Simulation summary

NaBiO3 in Cmcm by r2SCAN -> calculated band gap 0.88 eV; vs observed: NaBiO3 (R-3): optical gap = 2.6 eV (at an unstated temperature)
sodium hexafluoroantimonate(V) in Fm-3m by LDA -> volume 17.3 Å³ per atom; vs observed: volume = 17.13 Å³/atom (diffraction)
La2CuZn4 intermetallic in P4/nmm by r2SCAN -> volume 20.4 Å³ per atom
rubidium rhodium fluoride (Rb2RhF6) in P-3m1 by r2SCAN -> volume 16.1 Å³ per atom
rubidium strontium sulfide (Rb2SrS4) in I-42d by r2SCAN -> volume 31.5 Å³ per atom
K4H3(OH) in Amm2 by rev-vdW-DF2 -> density 1.65 g/cm³
Cs2HfO3 in Cmcm by r2SCAN+rVV10 -> formation energy -2.65 eV per atom
ZrRh in Pnma by the RPA on formation and cohesion (on PBEsol's orbitals) (remark: from hcp Zr) -> formation energy by the RPA -0.82 eV per atom